First-principles data

formula	symmetry	system	theory	result	lab value
Al8PAs3Sb4	C2	-1.5% axial strain in the [010] direction	PBEsol	calculated min. direct gap 0.994 eV	-
Mg2SeS	P-4m2	-3% uniaxial strain along [100]	LDA	calculated min. direct gap 2.478 eV	-
ordered Sc0.25Al0.75N	Amm2	P = 10 GPa	rev-vdW-DF2	calculated min. direct gap 3.246 eV	-
CaZn7O8	P3m1	+0.75% (10-10) biaxial strain	r2SCAN	calculated min. direct gap 1.514 eV	-
T-YNbO4	-	-	HSE12s	calculated min. direct gap 5.919 eV	YNbO4 (C2/c): optical gap 4.1 eV (absorbance spectrum)
MgTe	R3m	-	HSE06	calculated min. direct gap 3.301 eV; shear modulus (VRH average) 13.25 GPa; Young's modulus (Voigt–Reuss–Hill average) 35.52 GPa; C11 56.32 GPa; C12 29.90 GPa; C13 24.99 GPa	MgTe (F-43m): band gap 3.6 eV
GaAlAs2	C2/m	-	B3LYP	calculated min. direct gap 1.619 eV	-
CaN2Cl2	C2/m	-	DD-r2SCANH	calculated min. direct gap 10.22 eV	-
Ge4SF6	R3	at 6 GPa	LDA	calculated min. direct gap 2.601 eV	-
InAl4BP6	Cm	-	MN15	calculated min. direct gap 3.092 eV; median of the energy distribution of optical transitions 7.237 eV	-
GaAlInB2N5	Cm	-	PBEsol+D3(BJ)	calculated min. direct gap 1.990 eV	-
HfPtSi	F-43m	-	GLLB-SC	calculated min. direct gap 2.603 eV	-